[r²SCAN] Heusler Co₂FeGe (Fm3̄m, no. 225), uniaxial [111] strain of -0.8%: net moment = 1.5 μB per atom [lab value: unstrained Co2FeGe (Fm-3m): saturation moment per atom = 1.498 μB (polycrystal, saturation magnetization)]
[r2SCAN+U] Ni₅Li₃OF₁₁ (P1, no. 1): net moment = 0.3 μB per atom
[r²SCAN] Ta₅Ca₂O₉ (P4/mmm, no. 123): net moment = 0.0 μB per atom
[r²SCAN] Mn₂Ag₂GeS₆ (C2/m, no. 12): net moment = 0.0 μB per atom
[GGA-PBEsol] ZrN (P6₃/mmc, no. 194): net moment = 0.0 μB per atom
[r2SCAN+rVV10] NbS2 (R-3m): net moment = 0.0 μB per atom
[r²SCAN] MoZn₂YO₆ (P4₂/n, no. 86) (remark: the magnetic order is undecided): net moment = 0.1 μB per atom
[r2SCAN+U] Cu5F8 (C2/m): net moment = 0.0 μB per atom
[r²SCAN] BeO (P42/mnm): net moment = 0.0 μB per atom
[r2SCAN+rVV10] In₃Ag₄TlS₈ (P4̄m2, no. 115): net moment = 0.0 μB per atom
[r²SCAN] Mn₂Mg₃LaO₈ (Amm2, no. 38) (remark: the magnetic order is undecided): net moment = 0.5 μB per atom
[r2SCAN+rVV10] Ac₃N₃Br (R3̄, no. 148): net moment = 0.0 μB per atom
[HSE] AgSrO₂ (C2/m, no. 12): net moment = 0.0 μB per atom
[r²SCAN] orthorhombic CoMnSi, uniaxial [010] strain of +2%: net moment = 1.3 μB per atom
[r2SCANh] IrRhTiHfLi₂GeSi (R3m, no. 160): net moment = 0.0 μB per atom
[r²SCAN] CrInNa₂Se₄ (P2/m, no. 10): net moment = 0.0 μB per atom
[optB86b-vdW+SOC] L12 Fe₃Ge, FM configuration: net moment = 1.6 μB per atom [lab value: Fe3Ge (cubic L1_2 (ε1), Pm-3m): saturation moment per atom = 1.65 μB (0 K)]
[r²SCAN] Ni₃Yb₂B₆ (Cmmm, no. 65): net moment = 0.0 μB per atom
[r²SCAN] Ca2CuIrO6 (P-1): net moment = 0.0 μB per atom
[GGA-PBEsol] AlMoB MAB phase (Cmcm, no. 63): net moment = 0.0 μB per atom
[r2SCAN+U+rVV10] PuCrCsCl₆ (C2, no. 5): net moment = 0.0 μB per atom
[r²SCAN] YCu2Si2 (P4/nmm): net moment = 0.0 μB per atom
[rVV10] AlRuCaBaO₆ (F4̄3m, no. 216) (remark: not the ground state): net moment = 0.3 μB per atom
[r²SCAN] RhNi₂Ti (P4/mmm, no. 123): net moment = 0.2 μB per atom
[r2SCAN+U] TiFe₂Sr₃O₉ (P3̄m1, no. 164): net moment = 0.5 μB per atom
[r²SCAN] Eu₄Sb₂O (I4/mmm, no. 139), +0.8% equibiaxial strain in (001): net moment = 4.0 μB per atom
[r²SCAN] Sc6NiAg2 (Amm2): net moment = 0.3 μB per atom
[r2SCAN+rVV10] RhH₂Cl₆ (C2/c, no. 15): net moment = 0.0 μB per atom
[r2SCAN+U] VSrLi₂Cl₆ (R3, no. 146): net moment = 0.3 μB per atom
[r²SCAN] Mo₄Ti₃Na₃Si₄N₁₆ (Pm, no. 6): net moment = 0.0 μB per atom
[r²SCAN] Ag₃F₄ (P6₃/m, no. 176): net moment = 0.1 μB per atom
[r²SCAN] HfMn (Fd-3m) (remark: the magnetic order is undecided): net moment = 0.0 μB per atom